Reported measurements

In the laboratory, Sr2CrOsO6 (R-3, hexagonal axes, Z = 3, 5 K, time-of-flight neutron powder diffraction) shows a unit cell volume of 354.7 Å³.

In the laboratory, BiI3 (DO5, R-3, hexagonal axes, 24 atoms per cell) shows a unit cell volume of 1006 Å³.

In the laboratory, ZnGa2Se4 (alloy, I-42m, 14 atoms per cell, powder X-ray diffraction) shows a unit cell volume of 333.1 Å³.

According to lab measurements, Gd4BC2Br3 (P21/m, 20 atoms per cell, diffraction) has a unit cell volume of 420.3 Å³.

According to lab measurements, MgH2 (β, rutile type, P42/mnm, 6 atoms per cell) has a unit cell volume of 61.8 Å³.

According to lab measurements, AlBiSCl4 (I-4, Z = 8, diffraction) has a unit cell volume of 1542 Å³.

In the laboratory, USbSe (ZrSiS type, P4/nmm, 6 atoms per cell) shows a unit cell volume of 151.2 Å³.

In the laboratory, BaCaC2O6 (P21/m, 20 atoms per cell, diffraction) shows a unit cell volume of 266.4 Å³.

In the laboratory, PtC6O8N6H20 (P-1, 41 atoms per cell, 100 K, diffraction) shows a unit cell volume of 384.4 Å³.

In the laboratory, GaBi4Cl4 (P63, Z = 12, diffraction) shows a unit cell volume of 3545 Å³.

According to lab measurements, Fe2B (CuAl2 type, I4/mcm, Z = 4) has a unit cell volume of 110.9 Å³.

According to lab measurements, ZnCr2Se4 (cubic spinel, Fd-3m, Z = 8, single crystal, 300 K, single-crystal x-ray diffraction) has a unit cell volume of 1161 Å³.

In the laboratory, LiIn (B32, Fd-3m, 16 atoms per cell) shows a unit cell volume of 314.4 Å³.

According to lab measurements, C4H11O4N (P21, 80 atoms per cell, 103 K, diffraction) has a unit cell volume of 616.9 Å³.

In the laboratory, Na3La9B8O27 (P-62m, Z = 1, diffraction) shows a unit cell volume of 598.1 Å³.

According to lab measurements, K3TiO4F3 (Cmc21, 44 atoms per cell, diffraction) has a unit cell volume of 685.6 Å³.